* Al3 N1 O3 in R-3m: r2SCAN meta-GGA ρ 3.74 g/cc, energy above the convex hull of competing phases 58 meV atom⁻¹, E_coh per atom 6.21 eV per atom; vs experiment: Al3 N1 O3 (cubic, Fd-3m): density 3.78 g/cm³ (calculated from lattice parameter)
* HfNBr in Pmmn, holes: r²SCAN + spin-orbit coupling Seebeck coefficient at 300 K and a carrier concentration of 1e+18 cm⁻³ 511 μV K⁻¹, Seebeck coefficient at 300 K and a carrier concentration of 1e+19 cm⁻³ 313 μV K⁻¹, Seebeck coefficient at 300 K and a carrier concentration of 1e+20 cm⁻³ 121 μV K⁻¹, Seebeck coefficient at 300 K and a carrier concentration of 1e+21 cm⁻³ 16 μV K⁻¹
* Br2 La2 Pt1 in R-3m: HSE06 hybrid DFT bandgap calculated with spin–orbit coupling (SOC) 0.30 eV
* Ag(111)/ZrO2(001) (baddeleyite type) interface: r²SCAN+rVV10 with HSE06 band edges n-type barrier height 1.13 eV
* La2Al2Se in R-3m: DFT (PBEsol) density of electronic states g(E) within roughly 0.2 eV on either side of the Fermi level 0.405 states/eV per atom, GH 45.44 GPa, isotropic Young's modulus in the Voigt–Reuss–Hill (VRH) scheme 111.8 GPa, C11 143.0 GPa, C12 39.86 GPa, C13 46.29 GPa
* Cd1 In1 Sb1 Te1 in R3m: phonons at Γ and the response to a field (r²SCAN+rVV10) AMSET input static dielectric constant ε0 13.7, effective polar optical phonon energy 21 meV
* Cs2NaAlH6 in R-3m: r²SCAN + spin-orbit coupling energy separation of the spin-split valence bands 0.00 meV, valence-band spin-splitting constant 0.00 eV Å, conduction-band spin splitting 0.00 meV, conduction band spin splitting parameter αc 0.00 eV Å
* C14H28Co3N6O20P4 in P-1: r²SCAN+rVV10 C 2p electron count per atom (filled states) 2.5, occupied C 2p band centre relative to the VBM -6.94 eV, P 3p electron count per atom (filled states) 1.2, occupied P 3p band centre relative to the VBM -6.79 eV, O 2p electron count per atom (filled states) 4.9, occupied O 2p band centre relative to the VBM -4.95 eV
* Ba5 Bi2 O2 in Ima2: DD-r²SCANH with spin-orbit coupling offset of the lowest direct gap above the band gap computed with DD-r²SCANH 0.11 eV
* hexagonal gadolinium oxysulfide: r²SCAN+SOC theoretical E_gap 2.91 eV; vs experiment: optical gap 4.6 eV (roughly, at an unstated temperature)
* amorphous Al–Ta–Zr–Si–O (13.4 at.% Al, 12.4 at.% Ta, 6 at.% Zr, 1.7 at.% Si and 66.5 at.% O): r²SCAN+rVV10 (remark: a learned potential made the glass; this method failed its lab check; its conductivities tend to be low) κAF(300 K) 0.816 W m-1 K-1, thermal diffusivity (300 K) 0.352 mm²/s
* As2 Ba1 Ga2 in P21/c, arsenic-site vacancy (VAs), 4e Wyckoff site, (x, y, z) = (0.29, 0.11, 0.97): r²SCAN+rVV10 with HSE06 band edges zero-phonon line (ZPL) for hole capture at q = -3 1.38 eV, relaxation energy E_rel (hole capture, initial charge -3) 0.30 eV, mean phonon energy ħω for hole capture at q = -3 14 meV, lower bound on the Huang–Rhys factor S for hole capture in charge state -3 21.4, classical activation barrier to radiationless hole capture at a centre of charge -3 0.96 eV, emission peak energy for radiative hole capture in charge state -3 1.07 eV
* stibnite-type bismuth sulfide, V_Bi migration, ion charge: 3, path: the easiest: HSE06 on a learned potential's paths migration energy 1.41 eV
* Ba2MgBiSb in Cmc21, Bi vacancy: r²SCAN+rVV10 with HSE06 band edges zero-phonon line (ZPL) for hole capture at q = 0 0.91 eV, relaxation energy E_rel (hole capture, initial charge 0) 0.22 eV, mean phonon energy ħω for hole capture at q = 0 18 meV, lower bound on the Huang–Rhys factor S for hole capture in charge state 0 12.3, classical activation barrier to radiationless hole capture at a centre of charge 0 0.53 eV, emission peak energy for radiative hole capture in charge state 0 0.69 eV
* Hf1 Se1 Te1 in P3m1, ε_[11-20] = +3.6%, uniaxial: r²SCAN+D3(BJ) mean atomic volume 28.6 Å³/atom
* TaSe2 in C2/m: r²SCAN+rVV10 reflectivity at 450 nm 25 %, reflectivity at 550 nm 43 %, reflectivity at 633 nm 47 %, reflectivity at 650 nm 47 %
* GeTaF7 in P21: r²SCAN+rVV10 Ta NQCC (absolute value) 2226 MHz, highest zero-field quadrupole resonance frequency of the Ta nuclei 464 MHz
* Ag1 Ga2 Li1 Po4 in I-4: HSE06+D3 theoretical minimum direct band gap 0.85 eV, ρ 7.23 g/cc, energy above the convex hull of competing phases 48 meV atom⁻¹
* C16H21AlClN in P-1: r²SCAN + spin-orbit coupling energy separation of the spin-split valence bands 0.00 meV, valence-band spin-splitting constant 0.00 eV Å, conduction-band spin splitting 0.00 meV, conduction band spin splitting parameter αc 0.00 eV Å
* delta-Ni2Al3 in P-3m1: r2SCAN meta-GGA thermal pressure slope ∂Pth/∂T along a at 300 K 4.2 MPa/K, thermal pressure slope ∂Pth/∂T along b at 300 K 4.2 MPa/K, temperature derivative of thermal pressure in the c direction at 300 K 3.9 MPa/K
* Cu1 Mn2 Rh1 in Pmm2: r2SCAN meta-GGA K0 136 GPa
* cubic germanium telluride in Fm-3m: rev-vdW-DF2 mh* (harmonic average over directions) 0.031 m₀, GH 43.14 GPa, isotropic Young's modulus in the Voigt–Reuss–Hill (VRH) scheme 100.5 GPa, C11 158.5 GPa, C12 -4.50 GPa, C44 27.36 GPa; vs experiment: GeTe (R3m): hole mass 0.3 m_e (2e+20 carriers per cm³, density-of-states), shear modulus 23.4 GPa (ultrasonic pulse-echo time of flight), Young's modulus 50.9 GPa (resonant ultrasound spectroscopy at room temperature)
* Sc6Sn2O in Fm-3m: r2SCAN meta-GGA number of electrons per f.u. not assigned to any atom 0.17
* Ga1 In1 S3 in Cmc21, neutral sulfur-site vacancy (VS), S-rich limit: HSE06+D3 energy of formation 2.45 eV
* MnWO4 in P2/c: DFT (PBEsol) spin moment of manganese 3.84 Bohr magnetons; vs experiment: ordered moment 4.5 μB (wolframite, monoclinic P2/c, for Mn, 9 K, neutron diffraction)
* Mg6NiCrO8 in P4/mmm: r²SCAN+U theoretical E_gap 1.10 eV
* Na5Sb in Pmmn, (021) surface: r2SCAN meta-GGA surface energy σ 0.22 J/m²
* CeThPt6 in P4/mmm: r2SCAN meta-GGA electronic DOS at the Fermi energy 0.63 per eV per atom
* Ca2 Ga3 Si1 in Pmm2: r2SCAN meta-GGA modulus of rigidity 46.5 GPa, Young modulus 110 GPa, Poisson's ratio 0.19, ρ 3.96 g/cc, B 54.6 GPa, universal anisotropy index (5G_V/GR + KV/KR − 6) 0.77
* Bi1 Mg1 O3 in Pnma, valence-band holes: HSE06 + spin-orbit coupling peak thermoelectric power factor per relaxation time at 300 K 17 ×10¹⁰ W/(m K² s), peak thermoelectric power factor per relaxation time at 600 K 13 ×10¹⁰ W/(m K² s), peak thermoelectric power factor per relaxation time at 900 K 6.2 ×10¹⁰ W/(m K² s)
* Sr2Pd6GaAs in R-3m: r2SCAN meta-GGA reflectivity at 450 nm 50 %, reflectivity at 550 nm 50 %, reflectivity at 633 nm 49 %, reflectivity at 650 nm 49 %
* Na4CuSc2In3ZrS12 in P21/m: HSE06 hybrid DFT theoretical E_gap 1.92 eV